LDA gives Sc4P3S (Pm-3m) an average volume per atom of 17.3 Å³ per atom.
HSE12 gives Ag2In2SeS3 (C2) (remark: without LO-TO splitting) an ω_max(Γ) of 330 1/cm.
r2SCAN gives hexagonal Bi2NiZr6(10-10) surface (P-62m) (terminated by Zr over Bi) a γ_surf of 1.38 J m-2.
r2SCAN with spin–orbit coupling predicts that RhPd4Pt3 (Pmm2) has a MAE/V of 3.55 MJ/m³, a hardness parameter κ of 5.61, a BH_max limit of 28 kJ/m³ and a spin magnetization of 0.38 T.
r2SCAN predicts that orthorhombic CuV12Ge3 (Pmmm) has a ⟨q_Bader⟩(V) of 0.46 e, a ⟨q_Bader⟩(Cu) of -1.28 e and a ⟨q_Bader⟩(Ge) of -1.41 e.
PET-OMat-S (machine-learned potential) predicts that hexagonal GaNiPtHf (P-6m2) has an elastic tensor component C44 of 56.87 GPa, a Poisson's ratio (Voigt–Reuss–Hill average) of 0.342, a speed of sound (longitudinal, polycrystalline) of 4.332 km s⁻¹, an aggregate shear-wave velocity VS of 2.125 km s⁻¹ and a Debye temperature from elastic constants of 282.0 K.
r2SCAN+rVV10 with HSE06 band edges predicts that a scheelite CaWO4(112)/ε-GaSe(0001) stack has a VBO (film relative to the substrate) of -3.13 eV and a CBO (film relative to the substrate) of 0.67 eV.
r2SCAN with HSE06 band edges predicts that a vanadium atom occupying a W lattice site in tetragonal WCaBa2O6 (I4/m) (remark: further charges may be stable) has a (+/-) thermodynamic transition level above the valence band edge of 1.42 eV, a (+/-) thermodynamic transition level below the conduction band edge of 2.91 eV, a (-/2-) thermodynamic transition level above the valence band edge of 3.74 eV and a (-/2-) thermodynamic transition level below the conduction band edge of 0.59 eV.
PBEsol gives cubic RhCoMo4 (F-43m) an elastic tensor component C44 of 95.11 GPa, a maximum local spin moment of 1.319 Bohr magnetons, a Poisson's ratio (Voigt–Reuss–Hill average) of 0.334, a speed of sound (longitudinal, polycrystalline) of 5.832 km s⁻¹, an aggregate shear-wave velocity VS of 2.912 km s⁻¹ and a Debye temperature from elastic constants of 393.6 K.
a thermal average over PBEsol's bands (fitted to HSE06's) predicts that zinc-blende GaN (F-43m) has an electron conductivity effective mass (HSE06) of 0.212 m_e.
Boltzmann equation in r2SCAN+U predicts that U3O7F (Amm2) has a proportion of κ_lat due to intermode phonon tunnelling at 300 K (Boltzmann transport, r²SCAN+U) of 7.35 % and a mode-averaged phonon linewidth normalized by frequency at 300 K in r2SCAN with a Hubbard U correction of 3.3 %.
r2SCAN predicts that cubic MgRbBO3 (P213) has a ⟨q_Bader⟩(Rb) of 0.87 e, a ⟨q_Bader⟩(Mg) of 1.76 e, a ⟨q_Bader⟩(B) of 2.38 e and a ⟨q_Bader⟩(O) of -1.67 e.
r2SCAN predicts that the (110) surface of Ba9In4 (I4/m) (ending in In over Ba) has a work function of 2.37 eV.
r2SCAN predicts that orthorhombic AuScY (Pnma) has a 4d orbital population per Y atom (occupied states) of 2.1, a normalized first moment of the occupied Y 4d projected density of states about EF of -1.74 eV, a 3d orbital population per Sc atom (occupied states) of 1.9, a normalized first moment of the occupied Sc 3d projected density of states about EF of -1.53 eV, a 5d orbital population per Au atom (occupied states) of 9.5 and a normalized first moment of the occupied Au 5d projected density of states about EF of -5.21 eV.
r2SCAN+rVV10 gives orthorhombic C16H14O6 (Pba2) an E above hull of 246 meV per atom, a cohesive energy Ec of 5.12 eV per atom and a D_calc of 1.58 g/cm³.
r2SCAN gives tetragonal Al2AuTa (P4/mmm) an Al quadrupolar coupling constant CQ (absolute value) of 11.3 MHz and a highest nuclear quadrupole resonance frequency of aluminum of 3.39 MHz.
r2SCAN gives orthorhombic In4Mg2Sc (Cmmm) a ⟨q_Bader⟩(Sc) of 1.35 e, a ⟨q_Bader⟩(Mg) of 1.42 e and a ⟨q_Bader⟩(In) of -1.05 e.
r2SCAN gives monoclinic Au6Ag2Mn (C2/m) (remark: metallic, and in good metals electrons carry most of the heat) a Pugh ratio (K/G) of 4.40, a speed of longitudinal sound waves of 3.37 km s⁻¹, a shear-wave speed cs of 1.41 km s⁻¹, a mean sound velocity vm of 1.59 km s⁻¹, a θ_Debye of 183 K and a minimum lattice thermal conductivity κ_min of 0.52 W/(m K).
r2SCAN with HSE06 band edges predicts that Er3Si5 on AlN(000-1) (remark: this method failed its lab check; 4f levels left out) has an electron injection barrier of 1.87 eV and a hole injection barrier of 3.74 eV.
r2SCAN with spin–orbit coupling predicts that electrons in Y2ScN3 (P-3m1) (remark: The undoped crystal's own electrons and holes change the coefficient by 10 μV/K or more up to 10¹⁸ per cm³ at 600 K and up to 10¹⁹ at 900 K, and the second set's often at heavier doping and lower temperature too. Those values hang on the gap, and on giving electrons and holes the same relaxation time. r2SCAN usually makes a gap too narrow. HSE06 gives these bands a gap of 0.98 eV) has a peak thermoelectric power factor per relaxation time at 300 K of 9.6 ×10¹⁰ W/(m K² s), a peak thermoelectric power factor per relaxation time at 600 K of 26 ×10¹⁰ W/(m K² s) and a peak thermoelectric power factor per relaxation time at 900 K of 46 ×10¹⁰ W/(m K² s).
r2SCAN+rVV10 predicts that a monoclinic CuAl(001)/cubic TiN(100) stack has a work of separation of 1.59 J m-2, a minimum interfacial distance of 1.90 angstrom and a work function of the film minus that of the substrate of 1.62 eV.
HSE06 with spin–orbit coupling gives n-type carriers in tetragonal TiZr3Ba4O12 (I4mm) a maximum power factor divided by relaxation time at 300 K with a Seebeck coefficient magnitude of at least 100 μV/K of 15 ×10¹⁰ W/(m K² s).
HSE06 predicts that MgY2GaO (P4/mmm) has an electronic density of states near the Fermi level (within about 0.2 eV) of 0.518 states/eV per atom.
r2SCAN gives orthorhombic ordered Ba0.625Sr0.125Ca0.25 (Pmc21) a Ba 5d projected DOS at the Fermi level (states/eV per Ba atom) of 0.43, a Sr 4d projected DOS at the Fermi level (states/eV per Sr atom) of 0.27 and a Ca 3d projected DOS at the Fermi level (states/eV per Ca atom) of 0.19.
r2SCAN gives tetragonal Ga3Cs (I-4m2) an average on-site force constant of Cs of 41 N/m and an average on-site force constant of Ga of 87 N/m.
SOGGA gives Ti2AgAl3 (P2/m) a calculated VBM–CBM gap of 0.00 eV.
r2SCAN with HSE06 band edges predicts that Cl on O's site in Al2GeO4F2 (Pnma) (site 4c at 0.03 0.25 0.28) has a number of unpaired electrons (q = +1) of 0.00, a number of unpaired electrons (q = 0) of 1 and a number of unpaired electrons (q = -1) of 0.00.
r2SCAN with HSE06 band edges predicts that the Nb_W defect in cubic WN2 (Fd-3m) has a (0/-) thermodynamic transition level below the conduction band edge of 1.03 eV.
G0W0 from PBE gives monoclinic WCaSr2O6 (on the r2SCAN structure) a calculated VBM–CBM gap of 5.05 eV. Experimentally, it has a band gap of 3.6 eV (powder, diffuse reflectance).
r2SCAN predicts that tetragonal MgLa2O4 (I4/mmm) has a bulk modulus of 149 GPa.
r2SCAN predicts that monoclinic Ta4CSe5 (C2/m) has a C46 of -5.8 GPa.
HSE03+SOC predicts that orthorhombic ordered Hf0.75Zr0.25N (Pmm2) (on the lattice of Hf3TiN4) has an electronic density of states near the Fermi level (within about 0.2 eV) of 0.188 states/eV per atom.